Calculated properties

rhombohedral BiAlO3 (R3c), O vacancy, in the growth that favours it most
functional: r2SCAN with HSE06 band edges
formation energy with the Fermi level at midgap: 1.30 eV

monoclinic silver tetrathiophosphate (No. 8)
functional: r2SCAN+rVV10
E_f: -0.24 eV per atom

(130)-oriented orthorhombic Ta₃AlC surface (No. 63), outermost layer Al, subsurface 3 Ta
functional: DFT (r2SCAN)
surface relaxation Δz of the outer Al atoms (relative to the slab center, outward positive): 0.25 Å

orthorhombic KMnIn₂Cl₅ (No. 36)
functional: r2SCAN+U+rVV10
distance to the convex hull: 65 meV atom⁻¹
density: 3.33 g/cm³

tetragonal BaSrAg₂Se₂F₂ (No. 99), mobile electrons
functional: HSE06 with spin–orbit coupling
thermopower S with 1e+18 carriers/cm³ at 300 K: -344 μV/K
thermopower S with 1e+19 carriers/cm³ at 300 K: -161 μV/K
thermopower S with 1e+20 carriers/cm³ at 300 K: -46 μV/K

CaTi2O5 (Pmmn)
functional: DFT (r2SCAN)
wavenumber of the most intense infrared band: 555 cm^-1
integrated molar absorption coefficient of the strongest IR band: 2141 km/mol
total IR intensity: 8262 km/mol
frequency of the highest polar LO mode: 969 cm^-1

Ba2Sn3Sb (Fmmm)
functional: DFT (r2SCAN)
interband contribution to ε2 at 3 eV: 9.9
interband contribution to ε2 at 5 eV: 6.5

CaMn(SeO4)2 (I-4m2)
functional: r2SCAN+U
shear modulus G: 34.0 GPa
modulus of elasticity in tension: 89.6 GPa
ν: 0.32
density: 4.05 g/cm³
bulk modulus B: 77.5 GPa
universal anisotropy index (5G_V/GR + KV/KR − 6): 2.3

hexagonal Th₆RuTe₂ (No. 189)
functional: r2SCAN+rVV10
DOS at EF with SOC: 0.98 per eV per atom

cubic CuAu (No. 221)
functional: DFT (r2SCAN)
real permittivity ε′ at 633 nm: -12
imaginary dielectric function ε2(633 nm): 6.2

AsSe2 (C2/m)
functional: r2SCAN+rVV10
in-plane electron mass: 0.20 m0
conduction-band density-of-states effective mass: 0.49 m0
Nc at 300 K: 8.7e+18 cm^-3
energy separation between the two lowest conduction bands: 0.75 eV
mh*: 0.45 m0
mh* (∥ layers): 0.32 m0

cubic Ba₂ZnNpO₆ (No. 225)
functional: hybrid DFT (HSE06)
calculated direct gap Eg^dir: 3.75 eV

tetragonal Ni₅GaP (No. 123), in the Pd₅GaP lattice
functional: optB88-vdW
density of states N(E) averaged over approximately EF ± 0.2 eV: 0.394 states/eV per atom

SmNbO4 (C2/c), electrons
functional: r2SCAN with spin–orbit coupling
largest ratio of power factor to scattering time at 300 K: 17 ×10¹⁰ W/(m K² s)
largest ratio of power factor to scattering time at 600 K: 37 ×10¹⁰ W/(m K² s)
largest ratio of power factor to scattering time at 900 K: 45 ×10¹⁰ W/(m K² s)

cubic lanthanum antimonide (No. 216)
functional: DFT (r2SCAN)
density: 4.496 g/cm³
mean distance to the closest neighbouring atom: 3.150 Å
a-axis lattice constant: 7.275 Å
shortest La nearest-neighbor distance: 3.150 Å

ScPt2 (C2/m)
functional: DFT (r2SCAN)
E_f: -1.18 eV per atom

monoclinic La₂CoCuZn (No. 11)
functional: DFT (r2SCAN)
per-atom electron population of the occupied Cu(3d) states: 9.7
centroid of the occupied Cu 3d PDOS (EF = 0): -3.11 eV
per-atom electron population of the occupied Zn(3d) states: 10
centroid of the occupied Zn 3d PDOS (EF = 0): -7.27 eV

hexagonal NaNbSeS (No. 186)
functional: DFT (r2SCAN)
average Bader volume of Na: 8.9 Å3
average Bader volume of Nb: 14.4 Å3
average Bader volume of Se: 27.8 Å3
average Bader volume of S: 25.4 Å3

monoclinic AgRhF₄ (No. 15)
functional: DFT (r2SCAN)
per-atom electron population of the occupied Ag(4d) states: 9.9
band center ε_4d − E_VBM of occupied Ag states: -1.34 eV
per-atom electron population of the occupied Rh(4d) states: 7.1
band center ε_4d − E_VBM of occupied Rh states: -2.26 eV
per-atom electron population of the occupied F(2p) states: 5.6
band center ε_2p − E_VBM of occupied F states: -4.95 eV

MnFeCrO4 (P4122)
functional: r2SCAN+U
distance to the convex hull: 0.0 meV atom⁻¹
density: 4.91 g/cm³

tetragonal La₂Ni₃OsSi₄ (No. 115)
functional: DFT (r2SCAN)
volume per atom: 16.4 Å^3/atom

orthorhombic SmPd₂Si (No. 62)
functional: DFT (r2SCAN)
shear modulus G: 46.1 GPa
modulus of elasticity in tension: 124 GPa
ν: 0.34
density: 8.99 g/cm³
bulk modulus B: 129 GPa
universal anisotropy index (5G_V/GR + KV/KR − 6): 0.18

orthorhombic La₆In₅Sn (No. 71)
functional: DFT (r2SCAN)
real permittivity ε′ at 633 nm: -6.3
imaginary dielectric function ε2(633 nm): 20

K2CdSnBi2 (P3m1)
functional: DFT-PBEsol
remark: without LO-TO splitting
highest Γ-point phonon frequency: 148 cm^-1

trigonal ordered Zn₀.₂₅Cd₀.₇₅At₂ (No. 164)
functional: PET-MAD-S 1.6+D3(BJ) (machine-learned potential)
volume per atom: 36.5 Å^3/atom

triclinic C₃₆H₃₀N₄ (No. 2)
functional: rVV10
remark: doubtful
a-axis lattice constant: 6.820 Å
experiment: a = 6.993, b = 9.675, c = 10.909 Å (single crystal, 296 K, single-crystal X-ray diffraction, on the paper's own axes)

orthorhombic palladium iodate (No. 61), O-site vacancy, 8c site at fractional coordinates (0.18, -0.01, 0.45), chemical potentials from the compound's predicted decomposition products
functional: r2SCAN+rVV10 with HSE06 band edges
formation energy with the Fermi level at midgap: 0.92 eV

monoclinic YFeF₅ (No. 15)
functional: r2SCAN+U
hole effective mass along the c axis: 25 m0

hexagonal V₄Al₂₃ (No. 194), at T = 600 K
functional: DFT (r2SCAN)
remark: metallic, and in good metals electrons carry most of the heat; the lattice part leaves out scattering by electrons, so may be too high
lattice component of thermal conductivity (κl): 2.2 W m-1 K-1
lattice thermal conductivity κl in the absence of isotopic disorder: 2.2 W m-1 K-1
lattice thermal conductivity at a crystallite size of 100 nm: 1.9 W m-1 K-1
lattice heat diffusivity: 0.85 mm²/s
constant-volume heat capacity: 2.54 MJ/(m³ K)
anharmonic linewidth/frequency (heat-capacity-weighted, %): 2.8

Ta4Mo (R-3m)
functional: hybrid DFT (HSE06)
lowest Γ-point phonon frequency excluding acoustic modes (imaginary reported as negative): 121.2 cm^-1

orthorhombic Sc₂Ni₂Ga (No. 71)
functional: DFT (r2SCAN)
shear modulus G: 43.1 GPa
modulus of elasticity in tension: 115 GPa
ν: 0.34
density: 5.84 g/cm³
bulk modulus B: 119 GPa
universal anisotropy index (5G_V/GR + KV/KR − 6): 1.7

V12WSi3 (Pmmm)
functional: DFT (r2SCAN)
shortest V–V bond length: 2.28 Å
distance between the nearest vanadium and silicon atoms: 2.60 Å
distance between the nearest vanadium and tungsten atoms: 2.64 Å